According to DFT-PBEsol, Ba2PI (R-3m) has a lowest zone-centre optic mode frequency (negative when imaginary) of 57.71 cm-1. According to DFT-PBEsol, zincblende aluminum phosphide (-1% biaxial strain in the (001) plane) has a lowest zone-centre optic mode frequency (negative when imaginary) of 437.9 cm-1, a mean phonon thermal conductivity κ_ph at a temperature of 300 K of 86.30 W/(m K), a basal-plane (⊥ c) lattice thermal conductivity at room temperature of 86.15 W/(m K), a κ_L along the c axis at room temperature of 86.61 W/(m K) and an isotopically pure lattice thermal conductivity κ_pure at room temperature, averaged over x, y and z of 86.30 W/(m K). Measurements on unstrained AlP (F-43m) find a thermal conductivity of 0.9 W/(cm K) (300 K). Measurements on unstrained AlP (sphalerite, F-43m) find a thermal conductivity of 92 W/(m K) (300 K). Measurements on unstrained AlP (zincblende, F-43m) find a thermal conductivity of 0.9 W/(cm K). According to PET-OMat-S (machine-learned potential), Zr2Li5 (No. 166) has a lowest zone-centre optic mode frequency (negative when imaginary) of 84.53 cm-1. According to DFT-PBEsol, NbMo3N4 (No. 123) has a lowest zone-centre optic mode frequency (negative when imaginary) of -326.2 cm-1. According to MEAM (force field), alpha-Ti (P63/mmc) (at 3 GPa) has a lowest zone-centre optic mode frequency (negative when imaginary) of 173.6 cm-1. At the PET-OMat-S (machine-learned potential) level, HfBaSb2 (No. 139) shows a lowest zone-centre optic mode frequency (negative when imaginary) of -97.47 cm-1. According to PET-OMAD-S (machine-learned potential), hcp magnesium (No. 194) (+4.5% biaxial strain in the (10-10) plane) has a lowest zone-centre optic mode frequency (negative when imaginary) of 88.20 cm-1. According to PET-OMAD-S (machine-learned potential), tantalum diboride (No. 191) (on the lattice of HfB2) has a lowest zone-centre optic mode frequency (negative when imaginary) of 331.8 cm-1. At the r²SCAN+rVV10 level, HfNBr (R-3m) (on the lattice of HfNCl) shows a lowest zone-centre optic mode frequency (negative when imaginary) of 95.52 cm-1. At the SevenNet-l3i5 (machine-learned potential) level, ordered Ge0.375Si0.625 (No. 38) (-2.4% uniaxial strain along [010], other dimensions held) shows a lowest zone-centre optic mode frequency (negative when imaginary) of 89.16 cm-1. At the DFT-PBEsol level, Mg2CdS3 (No. 119) shows a lowest zone-centre optic mode frequency (negative when imaginary) of 67.50 cm-1, an ε_∞ (isotropic average) of 4.710, a mean phonon thermal conductivity κ_ph at a temperature of 300 K of 9.534 W/(m K), a basal-plane (⊥ c) lattice thermal conductivity at room temperature of 11.33 W/(m K), an isotopically pure lattice thermal conductivity κ_pure at room temperature, averaged over x, y and z of 9.810 W/(m K) and a n_avg (long-wavelength limit, mean over directions) of 2.170. According to MACE-MPA-0 (machine-learned potential), Sn2PbBaO6 (No. 123) has a lowest zone-centre optic mode frequency (negative when imaginary) of -95.10 cm-1. According to DFT-PBEsol, sodium hexafluoroantimonate (No. 225) (at 1.5 GPa) has a lowest zone-centre optic mode frequency (negative when imaginary) of -51.41 cm-1. According to PET-MAD-S 1.6 (machine-learned potential), Cu2In2SSe3 (C2) has a lowest zone-centre optic mode frequency (negative when imaginary) of 54.66 cm-1. According to PET-MAD-S 1.6 (machine-learned potential), ordered MoGe0.5Si1.5 (No. 99) has a lowest zone-centre optic mode frequency (negative when imaginary) of 166.0 cm-1. According to PET-OMat-S (machine-learned potential), AlAg2Ni (No. 216) has a lowest zone-centre optic mode frequency (negative when imaginary) of 126.9 cm-1. According to DFT-PBEsol, GaAuO2 (No. 166) has a lowest zone-centre optic mode frequency (negative when imaginary) of 98.94 cm-1. At the DFT-PBEsol level, NaNCO (No. 160) shows a lowest zone-centre optic mode frequency (negative when imaginary) of 115.1 cm-1. At the SevenNet-0 (machine-learned potential) level, TiHfCN (No. 123) shows a lowest zone-centre optic mode frequency (negative when imaginary) of 155.2 cm-1. At the DFT-PBEsol level, wurtzite CdS (P63mc) shows a lowest zone-centre optic mode frequency (negative when imaginary) of 44.09 cm-1, a mean phonon thermal conductivity κ_ph at a temperature of 300 K of 13.88 W/(m K), a basal-plane (⊥ c) lattice thermal conductivity at room temperature of 13.68 W/(m K), a κ_L along the c axis at room temperature of 14.27 W/(m K) and an isotopically pure lattice thermal conductivity κ_pure at room temperature, averaged over x, y and z of 14.60 W/(m K). Measurements on it find a thermal conductivity of 20 W/(m K) (300 K, approximate), a thermal conductivity of 14 W/(m K) (greenockite, in the basal plane) and a thermal conductivity of 0.2 W/(cm K) (wurtzite, along c). At the PET-OMat-S (machine-learned potential) level, VMoTiC2 (No. 160) shows a lowest zone-centre optic mode frequency (negative when imaginary) of 143.6 cm-1. According to PET-MAD-S 1.6 (machine-learned potential), TiPdAgGa (F-43m) has a lowest zone-centre optic mode frequency (negative when imaginary) of 131.8 cm-1. At the PET-MAD-S 1.6 (machine-learned potential) level, A15 Ta3Sb shows a lowest zone-centre optic mode frequency (negative when imaginary) of 75.08 cm-1. According to SCC-DFTB (tight binding), hcp Ag (P63/mmc) has a lowest zone-centre optic mode frequency (negative when imaginary) of 39.53 cm-1. At the DFT-PBEsol level, AlBNP (No. 156) shows a lowest zone-centre optic mode frequency (negative when imaginary) of 178.3 cm-1. According to DFT-PBEsol, bismuth oxyselenide (No. 139) has a lowest zone-centre optic mode frequency (negative when imaginary) of 54.76 cm-1, a mean phonon thermal conductivity κ_ph at a temperature of 300 K of 2.484 W/(m K), a basal-plane (⊥ c) lattice thermal conductivity at room temperature of 3.022 W/(m K), a κ_L along the c axis at room temperature of 1.407 W/(m K) and an isotopically pure lattice thermal conductivity κ_pure at room temperature, averaged over x, y and z of 2.498 W/(m K). Experiment gives it a thermal conductivity of 1 W/(m K) (polycrystal, 295 K, measured total), a thermal conductivity of 1.74 W/(m K) (single crystal, in the basal plane, 300 K, frequency-domain thermoreflectance) and a thermal conductivity of 0.92 W/(m K) (single crystal, along c, 300 K, frequency-domain thermoreflectance). According to DFT-PBEsol, MgLi (No. 187) (on the lattice of LiPt) has a lowest zone-centre optic mode frequency (negative when imaginary) of 212.3 cm-1. At the PET-OMAD-S (machine-learned potential) level, SbB3N4 (No. 215) shows a lowest zone-centre optic mode frequency (negative when imaginary) of -78.60 cm-1. At the DFT (LDA) level, hexagonal close-packed osmium (+1% biaxial strain in the (11-20) plane) shows a lowest zone-centre optic mode frequency (negative when imaginary) of 162.3 cm-1. At the PET-OMat-S (machine-learned potential) level, Sn2AgPd (No. 164) shows a lowest zone-centre optic mode frequency (negative when imaginary) of 72.49 cm-1. According to DFT-PBEsol, beta-brass (ZnCu) (+2% biaxial strain in the (111) plane, other dimensions held) has a lowest zone-centre optic mode frequency (negative when imaginary) of 185.8 cm-1. According to DFT-PBEsol, TiRu3Ta2 (P-3m1) has a lowest zone-centre optic mode frequency (negative when imaginary) of 70.99 cm-1.